Calculated properties

CuInCs₄As₂ [C2/m, monoclinic] was studied in WC, where its computed energy band gap equals 0.00 eV.
Li₃ClI₂ [Imm2, orthorhombic] (+1.5% biaxial strain in the (001) plane) was studied in mTASK, where its computed energy band gap equals 7.69 eV.
C21H14BrNO [P-1] was studied in hybrid DFT (HSE06), where its computed energy band gap equals 2.28 eV.
GaInS₃ [Cmc2₁, orthorhombic] (+1% uniaxial strain along [001]) was studied in HSE06+D3(BJ), where its computed energy band gap equals 2.75 eV. As measured, unstrained GaInS3 (P61) has a band gap of 2.73 eV (imaging spectroscopic ellipsometry).
Within HSE12s, Pd3Al [P4/mbm] is found to have a computed energy band gap of 0.00 eV.
Within DD-RSH-CAM with spin-orbit coupling, GaMgAgTe₃ [C222₁, orthorhombic] is found to have a computed energy band gap of 1.96 eV.
Within TPSS, ZrTaCN [R3̄m, rhombohedral] is found to have a computed energy band gap of 0.00 eV.
Within DFT-PBEsol, V3Mn4Si [R-3m] (+1% uniaxial strain along [1-100]) is found to have a computed energy band gap of 0.00 eV.
InS [Immm, orthorhombic] was studied in hybrid DFT (HSE06), where its computed energy band gap equals 2.23 eV. Experimentally, InS (orthorhombic, Pnnm) has a band gap of 2.07 eV (4.2 K).
Within HSE12, the (100) surface plane of Al₂PdZr₂ [P4/mbm, tetragonal] (16.2 Å film) is found to have a computed energy band gap of 0.00 eV.
Ti₂Ag₂P₂S₁₁ [Pnma, orthorhombic] was studied in r²SCAN+rVV10, where its computed energy band gap equals 0.80 eV.
Within DFT-PBEsol, Be₃₆V₃Ta₈Mg₂C₃₀ [P4/mmm, tetragonal] is found to have a computed energy band gap of 0.00 eV.